Zr2N2Se (space group P63/mmc), holes by r2SCAN with spin–orbit coupling (remark: The undoped crystal's own electrons and holes change the coefficient by 10 μV/K or more up to 10¹⁸ per cm³ at 600 K and up to 10¹⁹ at 900 K, and the second set's often at heavier doping and lower temperature too. Those values hang on the gap, and on giving electrons and holes the same relaxation time. r2SCAN usually makes a gap too narrow) => thermoelectric power (TEP) at 900 K with doping of 1e+19 per cubic centimetre 388 μV/K, thermoelectric power (TEP) at 900 K with doping of 1e+20 per cubic centimetre 232 μV/K, thermoelectric power (TEP) at 900 K with doping of 1e+21 per cubic centimetre 102 μV/K
HfVCN (space group R3m) by DFT (PBEsol) (remark: without LO-TO splitting) => ω_max(Γ) 688 1/cm
barium silver molybdenum oxide Ba4AgMo5O20 (space group P-1) by r2SCAN+U => formation energy -2.37 eV/atom
Ag(110)/Fe3Al2Si4(010) stack by r2SCAN+rVV10 => work of separation (WoS) 2.48 J/m², shortest distance across the interface 2.52 Å, ΔΦ (Ag relative to Fe3Al2Si4) 0.126 eV
nickel gold arsenide NiAuAs2 (space group P-3m1) by DFT (r2SCAN) => V/N 17.0 Å3/atom
C4H14N2O10S2V (space group P-1) by r2SCAN+U+rVV10 => 2p-projected electron count per N site in the occupied bands 3.4, occupied N 2p band center relative to the valence band maximum -7.83 eV, 1s-projected electron count per H site in the occupied bands 0.5, occupied H 1s band center relative to the valence band maximum -6.69 eV, 3d-projected electron count per V site in the occupied bands 3.0, occupied V 3d band center relative to the valence band maximum -3.14 eV
strontium zinc phosphide Sr2ZnP2 (space group Cmc21), Zn-site Cr by r2SCAN+rVV10 with HSE06 band edges => 0–0 transition energy for electron capture starting from charge state 0 0.79 eV, lattice relaxation energy for electron capture by the 0 charge state 0.30 eV, average phonon energy for electron capture in charge state 0 24 meV, lower-bound Huang-Rhys factor for capture of an electron by the defect with charge 0 12.2, classical electron capture barrier ΔEb (initial charge 0) 0.21 eV, peak emission energy Eem for electron capture at charge 0 (if radiative) 0.49 eV
titanium cadmium aluminum arsenide TiCdAl2As4 (space group I-4) by DD-r2SCANH with spin-orbit coupling => calculated electronic band gap 1.52 eV
ordered ZnTe0.2Se0.8 (space group R3m) by DFT (r2SCAN) => NLO coefficient d_powder 24.1 pm/V, maximum SHG coefficient d for parallel pump and harmonic polarizations 35.6 pm/V, Miller coefficient 0.126 pm/V
zinc(II) chloride (space group Pna21) by r2SCAN and r2SCAN+rVV10 => max. EO coefficient rij 2.39 pm/V, largest product of the cubed refractive index and the Pockels coefficient 12.5 pm/V, maximum n³r/ε with ε along the applied field 2.30 pm/V
tau-boride Co21U2B6 by DFT (r2SCAN) (remark: metallic, and in good metals electrons carry most of the heat) => Pugh's ductility index (B/G) 2.68, longitudinal wave velocity 5.92 km/s, transverse sound velocity 2.96 km/s, average elastic wave velocity vm 3.32 km/s, Debye temp. 456 K, glass limit of κ_lat 1.4 W/mK
wolframite-type MgWO4 (space group P2/c) by r2SCAN+rVV10 => bulk modulus B 155 GPa; vs observed: bulk modulus 160 GPa (wolframite, powder, high-pressure x-ray diffraction)
lead mercury tin sulfide Pb2HgSn3S6 (space group C2/m) by DFT (PBEsol) => onset energy of strong light absorption (abs. coeff. 10/μm) 0.884 eV, reflectance at 589 nm 50.97 %, 589 nm refractive index 4.720, imaginary refractive index (589 nm) 2.406, 193 nm refractive index 1.042, imaginary refractive index (193 nm) 1.656
palladium platinum telluride PdPtTe2 (space group C2/m) by DFT (PBEsol) => DOS within ~0.4 eV of EF 0.517 states/eV per atom, maximum zone-centre phonon frequency ω_max of the modelled cell 168.8 1/cm, mixing enthalpy with respect to P63/mmc PdTe and P63/mmc PtTe -11.84 meV atom⁻¹
PtCu2Ga (space group P4/mmm) by hybrid DFT (HSE06) => calculated electronic band gap 0.00 eV
gallium aluminum phosphide GaAl2P3 (space group P3m1) by MACE-MPA-0 (machine-learned potential) => lowest q = 0 optical phonon frequency ν_opt (minus sign if imaginary) 82.68 1/cm